Crystal & Space group & System & measured & Functional & Result \\
\hline
Pt2Al3 & No. 164 & - & a = 4.207, c = 5.173 Å (Ni2Al3 type, powder XRD with LaB6 standard) & vdW-DF3-opt2 & lattice constant a 4.213 Å; lattice constant c 5.226 Å \\
Ba4Se3Te & I4/mmm & +1% uniaxial strain along [110] & - & PET-MAD-S 1.6+D3(BJ) (machine-learned potential) & energy relative to the unstrained cell 0.643 meV/atom; uniaxial stress, positive in tension 0.520 GPa \\